Crystal & Symmetry & System & expt. & Method & Remark & Result \\
\hline
BaSrAuSi₃ & Fmmm, no. 69 & - & - & DFT-r2SCAN & - & density ρ 5.61 g cm⁻³; energy relative to competing phases 6 meV per atom; cohesive energy (E_coh) 4.21 eV/atom; electronic DOS g(E_F) 0.13 per eV per atom \\
MgGeO3 & P21/m & -1.5% uniaxial strain along [010] & - & rev-vdW-DF2 & - & hole effective mass (harmonic mean over directions) 3.662 m0; strain-induced change in total energy 2.574 meV per atom; uniaxial tensile stress (negative in compression) -4.238 GPa \\
rock-salt ErSb & Fm-3m & - & mean speed of sound 2.4 km/s (rocksalt, ceramic, 300 K, pulse-echo ultrasound), Debye temperature 237 K & r2SCAN+rVV10 & metallic, and in good metals electrons carry most of the heat & ratio of bulk modulus to shear modulus 1.56; longitudinal speed of sound 3.90 km s⁻¹; shear sound velocity 2.29 km s⁻¹; Debye velocity 2.54 km s⁻¹; Debye temperature 247 K; lower limit of lattice thermal conductivity 0.51 W/m·K \\
ferrobustamite (Ca₅FeSi₆O₁₈) & - & - & - & r2SCAN+U & - & frequency of the highest phonon mode 1129 cm⁻¹; ω_LO,max at Γ 1125 cm⁻¹; first moment of the normalized phonon density of states 457 cm⁻¹; equivalent Debye temperature for the first phonon frequency moment 877 K; widest gap in the phonon density of states 138 cm⁻¹; ZPE 85.0 meV per atom \\